DFT results

Crystal & Space group & System & Theory & Atomic volume [Å^3/atom] & experiment \\
\hline
alpha-NaFeO2-type SrHfN$_{2}$ & No. 166 & +2% biaxial strain in the (0001) plane & CHGNet 0.3.0 (machine-learned potential) & 14.7 & - \\
PdCuC & P-1 & - & r²SCAN & 11.8 & - \\
RaLuAgS3 & C2/m & - & r²SCAN & 25.0 & - \\
Cs2ZnPo2 & Ibam & - & r2SCAN+rVV10 & 44.7 & - \\
In2TeS5 & P3m1 & - & r2SCAN+rVV10 & 23.8 & - \\
TaV2N & C2/m & - & MACE-MPA-0 (machine-learned potential) & 12.3 & - \\
Zn2SbAs & Pca21 & - & r2SCAN+rVV10 & 21.5 & - \\
Pt$_{5}$CdSi & No. 123 & - & r²SCAN & 15.9 & - \\
rock-salt SnSe & No. 225 & +0.75% biaxial strain in the (111) plane & GGA-PBEsol & 26.5 & unstrained SnSe (Fm-3m): volume 27.27 Å³/atom (diffraction) \\
NiP & Cmc21 & - & r²SCAN & 12.2 & NiP (Pbca): volume 12.72 Å³/atom (diffraction) \\
HfAl4C4 & P-3m1 & - & r²SCAN & 11.7 & - \\
VMo2NbO8 & P2/m & - & GGA-PBEsol & 10.7 & - \\